DFT results

According to DFT-PBE, W2Al in P-3m1 (no spin) has a heat of formation of 0.00 eV/atom.
At the r2SCAN+rVV10 level, LuAlCl$_6$ in C2, No. 5 shows a heat of formation of -2.22 eV/atom.
According to DFT-PBE, CrCoB in Pnma, No. 62 has a heat of formation of -0.33 eV/atom.
When RuAl (Pm-3m) is measured, the formation enthalpy is -109 kJ/mol, or -0.5649 eV/atom (calorimetry). At the DFT-PBE level, CsCl-type RuAl shows a heat of formation of -0.65 eV/atom.
At the r2SCAN+rVV10 level, Bi4Se3S3 in P21/m shows a heat of formation of -0.44 eV/atom.
At the DFT-r2SCAN level, Fe$_3$AlC in R$\bar{3}$m, No. 166 shows a heat of formation of -0.03 eV/atom.
According to DFT-r2SCAN, ScCuAsI in P$\bar{3}$m1, No. 164 has a heat of formation of -1.01 eV/atom.
According to r2SCAN+U, Li$_2$CoMnO$_4$ in Imma, No. 74 has a heat of formation of -1.89 eV/atom.